- LaCuTe2 (space group P21/c, monoclinic): HSE06 calculated direct band gap 1.21 eV, calculated band-gap energy (incl. SOC) 0.96 eV
- Li2CaLuMgAlN4 (space group P21/c, monoclinic): HSE06 calculated direct band gap 2.84 eV, calculated band-gap energy (incl. SOC) 2.82 eV
- ScIn4Cl7 (space group C2/m, monoclinic): r2SCAN+rVV10 calculated direct band gap 1.76 eV
- CsLuMnS3 (space group Cmcm): HSE06 calculated direct band gap 3.30 eV
- Li2USn3Se6 (space group C2/m, monoclinic): HSE06 calculated direct band gap 1.52 eV
- Rb2NaCo(CN)6 (space group P21/c, monoclinic): HSE06 calculated direct band gap 6.87 eV, calculated band-gap energy (incl. SOC) 6.84 eV
- hafnium zirconate (HfZrO4) (space group I41md, tetragonal): HSE06 calculated direct band gap 6.01 eV, calculated band-gap energy (incl. SOC) 5.93 eV, calculated min. direct gap (incl. SOC) 6.00 eV
- CuAmCl6 (space group C2/m, monoclinic): HSE06 calculated direct band gap 1.53 eV
- gadolinium(III) hydride (GdH3) (space group P-3c1, trigonal): HSE06 calculated direct band gap 0.49 eV [expt.: GdH3 (P-3c1): optical gap 2.55 eV (at an unstated temperature, by optical transmission, on a film)]
- LiLa2FeO6 (space group R-3, rhombohedral): HSE06 calculated direct band gap 2.88 eV, ρ 6.48 g/cm3, formation energy ΔE_cp relative to the most competing phases 26 meV/atom
- BaAg2SiO4 (space group I222, orthorhombic): r2SCANh calculated direct band gap 2.94 eV, ρ 6.32 g/cm3, formation energy ΔE_cp relative to the most competing phases 57 meV/atom
- Sr6Nb2O11 (space group P1): HSE06 calculated direct band gap 5.11 eV, calculated band-gap energy (incl. SOC) 5.05 eV
- Ca2MnPuO6 (space group R-3, rhombohedral): HSE06 calculated direct band gap 2.37 eV
- MgNiGeO4 (space group Imma): HSE06 calculated direct band gap 3.62 eV
- CsTl2MnBr5 (space group I4/mcm, tetragonal): HSE06 calculated direct band gap 3.97 eV, calculated band-gap energy (incl. SOC) 3.67 eV
- Heusler Ru2NbAl: HSE06 calculated direct band gap 0.34 eV, calculated band-gap energy (incl. SOC) 0.18 eV, calculated min. direct gap (incl. SOC) 0.34 eV
- K5InMo4O16 (space group C2/c, monoclinic): HSE06 calculated direct band gap 5.05 eV, calculated band-gap energy (incl. SOC) 5.05 eV
- KSr3Br7 (space group Cmcm): HSE06 calculated direct band gap 4.96 eV, calculated band-gap energy (incl. SOC) 4.91 eV
- AlV2Se4 (space group Fd-3m, cubic): HSE06 calculated direct band gap 1.29 eV
- CsHoS2 (space group R-3m, rhombohedral): r2SCAN+rVV10 (remark: 4f levels left out) calculated direct band gap 3.00 eV
- CsLaMgI6 (space group P312, trigonal): r2SCAN+rVV10 calculated direct band gap 3.65 eV, calculated band-gap energy (incl. SOC) 3.30 eV
- GeSeCl2 (space group Pnna, orthorhombic): HSE06 calculated direct band gap 3.47 eV, calculated band-gap energy (incl. SOC) 3.44 eV
- Cs2NaRhH6 (space group P-3m1, trigonal): HSE06 calculated direct band gap 4.44 eV, calculated band-gap energy (incl. SOC) 4.29 eV, calculated min. direct gap (incl. SOC) 4.36 eV
- CoH (space group Fm-3m): r²SCAN calculated direct band gap 0.22 eV
- MgGeS3 (space group P21/c): HSE06 calculated direct band gap 3.56 eV, calculated band-gap energy (incl. SOC) 3.56 eV
- MoICl3 (space group Cc): HSE06 calculated direct band gap 0.26 eV
- Pb(PF6)2 (space group P-4m2, tetragonal): HSE06 calculated direct band gap 8.26 eV, calculated band-gap energy (incl. SOC) 6.85 eV, calculated min. direct gap (incl. SOC) 6.89 eV
- Cs2SnSb2S6 (space group P-3, trigonal): HSE06 calculated direct band gap 2.14 eV
- PbBiO(AsO4) (space group C2/m, monoclinic): GW (G0W0@r2SCAN) calculated direct band gap 4.36 eV, renormalisation factor Z at the valence-band maximum 0.77, quasiparticle weight at the conduction band minimum 0.83, calculated band-gap energy (incl. SOC) 4.11 eV, calculated min. direct gap (incl. SOC) 4.14 eV
- Cu2InAlSe3S (space group P1): HSE06 calculated direct band gap 1.59 eV, calculated band-gap energy (incl. SOC) 1.58 eV
- wurtzite zinc monoxide (space group P63mc, hexagonal): LAK calculated direct band gap 1.39 eV [expt.: band gap 3.35 eV (hexagonal)]